Simulation summary

At the r²SCAN level, Fe2Al (Pnma, no. 62) (remark: metallic, and in good metals electrons carry most of the heat) shows a bulk over shear modulus of 2.03, a longitudinal sound speed of 6.19 km/s, a transverse sound speed of 3.37 km/s, a mean sound speed of 3.76 km/s, a Debye temperature of 484 K and a minimum lattice thermal conductivity of 1.3 W/(m K).

At the r²SCAN level, CaRh2Sn2 (P4/nmm, no. 129) shows a calculated band gap of 0.00 eV.

At the r²SCAN level, Ti6MnGe (P21/m) shows a density of 5.24 g/cm³, an energy above competing phases of 55 meV/atom, a cohesive energy of 4.63 eV/atom and a states at Fermi level of 0.92 per eV per atom.

According to r²SCAN, W4Mn3 (P6/mmm, no. 191) has an interband ε2 (3 eV) of 20 and an interband ε2 (5 eV) of 14.

At the r²SCAN level, a neutral Cu vacancy in Cu2ZnSnS4 (I-42m) (Cu-rich) shows a defect formation energy of 0.62 eV.

According to HSE, C13H15NO2 (P-1) has a calculated least direct gap of 4.06 eV and a calculated band gap with spin-orbit coupling of 4.04 eV.

At the r²SCAN level, Sr2B2S5 (P1, no. 1) (remark: signs depend on the cell's orientation) shows a second-harmonic coefficient (d13) of 7.03 pm/V, a second-harmonic coefficient (d23) of 6.49 pm/V, a second-harmonic coefficient (d33) of -4.50 pm/V, a second-harmonic coefficient (d32) of 3.67 pm/V, a second-harmonic coefficient (d12) of -3.42 pm/V and a second-harmonic coefficient (d22) of -3.25 pm/V.

At the r²SCAN level, RaZnAm2S5 (I4/mcm) shows a states at the Fermi level of 0.62 per eV per atom.

At the r²SCAN+U+rVV10 level, CsTl2MoCl6 (P21/c, no. 14) shows a calculated band gap of 3.09 eV.

According to r²SCAN+rVV10 shifted to the HSE06 gap, C6H7O3F (P1, no. 1) has a refractive index at long wavelengths of 1.60, an electronic permittivity of 2.57, a refractive index at 589 nm of 1.61, a birefringence at long wavelengths of 0.059, a birefringence at 589 nm of 0.061 and a Abbe number of 83.

According to r²SCAN, FeRh4CuIn2 (P4/mmm, no. 123) has an interband ε2 (0.5 eV) of 22, an interband ε2 (0.75 eV) of 19, an interband ε2 (1 eV) of 28, an interband ε2 (1.25 eV) of 32, an interband ε2 (1.5 eV) of 32 and an interband ε2 (2 eV) of 26.

According to r²SCAN, Hf2Al6Si (C2/m, no. 12) has an elastic constant (C11) of 172 GPa, an elastic constant (C12) of 38.4 GPa, an elastic constant (C13) of 76.1 GPa, an elastic constant (C22) of 203 GPa, an elastic constant (C23) of 101 GPa and an elastic constant (C33) of 158 GPa.

At the r²SCAN level, La3Al2 (P4/mbm) shows a states at the Fermi level per eV per atom of its element (La 5d) of 1.01, a states at the Fermi level per eV per atom of its element (La 4f) of 0.086 and a states at the Fermi level per eV per atom of its element (Al 3p) of 0.57.

At the r²SCAN level, LaPdCd2 (Cmcm) shows an elastic constant (C44) of 36.3 GPa, an elastic constant (C55) of 51.6 GPa and an elastic constant (C66) of 27.0 GPa.

At the GW (G0W0 from HSE06) level, InAl4PSb4 (I-4, no. 82) (external pressure of 0.5 GPa) shows a calculated smallest direct gap of 2.154 eV.

As measured, Ag (Fm-3m) has a volume of 17.06 Å³/atom (diffraction). According to EAM (force field), Ag (Fm-3m) has a volume of 17.1 Å³ per atom.

According to r²SCAN+rVV10, Na2Sr3PaS6 (C2/m, no. 12) has a sizes of spin moments (with spin-orbit coupling, Pa) of 0.86 μB and a net spin moment (with spin-orbit coupling) of 0.93 μB per formula unit.

At the r²SCAN+rVV10 level, C16H8I2N2O2 (P21/c, no. 14) shows a field gradient Vzz (O) of -16.0 ×10²¹ V/m², a field gradient's asymmetry (O) of 0.03, a quadrupole coupling size (O) of 9.89 MHz, a highest NQR line (O) of 2.97 MHz, a field gradient Vzz (N) of -7.20 ×10²¹ V/m² and a field gradient's asymmetry (N) of 0.36.

According to r²SCAN, Mg3Pd4Pb2 (P-3m1, no. 164) has a volume of 18.0 Å³ per atom.

According to PET-MAD-S 1.6 (machine-learned potential), Ba2WInO6 (Fm-3m, no. 225) (in the Ba2WAlO6 lattice) has a shear modulus (Hill average) of 123.8 GPa, a Young's modulus (Hill average) of 322.3 GPa, an elastic constant C11 of 490.4 GPa, an elastic constant C12 of 161.9 GPa, an elastic constant C44 of 102.3 GPa and a Poisson's ratio (Hill average) of 0.302.

According to r²SCAN+rVV10 with HSE06 band edges, Pt(100)/BaZrO3(100), lattice match 2 (remark: this method failed a lab check: a barrier's change between two metals on one substrate) has an electron barrier of 2.17 eV and a hole barrier of 2.51 eV.

At the r²SCAN+rVV10 shifted to the HSE06 gap level, Sr2SnSe4 (P21/m, no. 11) shows a refractive index at long wavelengths of 2.40, an electronic permittivity of 5.76, a refractive index at 589 nm of 2.61, a birefringence at long wavelengths of 0.034, a birefringence at 589 nm of 0.120 and an onset of direct absorption at 1 per μm of 2.25 eV.

According to r²SCAN, InBiSb2S3Te3 (Cm) (Cm order with 100% unlike pairs) (remark: doubtful: it includes the strain energy of another functional's geometry) has an energy of formation of -0.28 eV per atom.

At the GGA-PBEsol level, neutral interstitial sulfur (S(i)) in Cd2Zn3S3Se2 (Imm2, no. 44) (supercell size: 30 atoms) shows a largest shift of a host atom of 1.245 Å.